{"formula": "Rb2Pb4O7", "sg": "P-1, No. 2", "xc": "G0W0 from r2SCAN (with r2SCAN's spin-orbit coupling added)", "computed offset of the smallest direct gap above the band gap in G0W0 with SOC [eV]": 0.12}
{"formula": "MgClF", "sg": "P4/nmm, No. 129", "xc": "r2SCAN meta-GGA", "volume [Å³ per atom]": 15.5}
{"formula": "Mg3Sb2", "sg": "P-3m1, No. 164", "case": "at a pressure of 1 GPa", "xc": "PBE+D4", "remark": "doubtful: the cell isn't fully relaxed", "volume [Å³ per atom]": 25.8, "expt.": "Mg3Sb2 (P-3m1) at ambient pressure: volume = 26.18 Å³/atom (diffraction)"}
{"formula": "rock-salt MgS", "sg": "Fm-3m", "case": "+2% uniaxial strain along [001]", "xc": "HSE06@PBE", "computed VBM–CBM gap [eV]": 3.76}
{"formula": "MoN", "sg": "P63/mmc", "case": "(11-20) surface, 4.2 Å film", "xc": "DFT-LDA", "remark": "doubtful", "density of states within about 0.2 eV of the Fermi energy [states/eV per atom]": 0.458}
{"formula": "Na3TaS4", "sg": "I-43m, No. 217", "xc": "r2SCAN meta-GGA", "computed VBM–CBM gap [eV]": 2.55}
{"formula": "CaMgAsH", "sg": "P3m1, No. 156", "xc": "DFT (PBE)", "magnetic moment per atom [μ_B/atom]": 0.00}
{"formula": "Al3VO6", "sg": "P-1, No. 2", "xc": "r2SCAN+U", "energy gain of the FM state over the most stable alternative spin configuration [meV per magnetic atom]": -18}
{"formula": "Li2Ni2TeO6", "sg": "C2/m, No. 12", "xc": "r2SCAN+U", "magnetic moment per atom [μ_B/atom]": 0.00}
{"formula": "Rb2PaF7", "sg": "C2/c, No. 15", "xc": "HSE06 hybrid DFT", "computed minimum vertical gap between the valence and conduction bands [eV]": 6.40}
{"formula": "ordered GaAs0.25P0.75", "sg": "P-43m, No. 215", "xc": "DFT (PBEsol)", "volume [Å³ per atom]": 20.7}
{"formula": "HfTa2V6", "sg": "Imma", "xc": "DFT (PBE)", "magnetic moment per atom [μ_B/atom]": 0.00}
{"formula": "Na2MnO4", "sg": "Cmcm, No. 63", "xc": "r2SCAN+U+rVV10", "volume [Å³ per atom]": 13.2}
{"formula": "Ta2RuPt", "sg": "I4/mmm, No. 139", "xc": "PET-OMAD-S (machine-learned potential)", "lowest optical phonon frequency at Γ (imaginary shown as negative) [cm⁻¹]": 118.1}
{"formula": "MnAu2", "sg": "I4/mmm, No. 139", "case": "transition: Curie", "xc": "PBE force theorem", "paramagnetic Curie temperature θp (force theorem) [K]": 939, "width of the magnon spectrum from force-theorem calculations [meV]": 165, "spin-wave stiffness constant (magnetic force theorem) [meV Å²]": 264, "expt.": "Curie-Weiss temperature = 451 K (tetragonal, magnetic susceptibility)"}
{"formula": "CaTi2N3", "sg": "Immm, No. 71", "xc": "phonons alone in r2SCAN, at 300 K", "r2SCAN electron mean free path at 300 K [nm]": 5.1}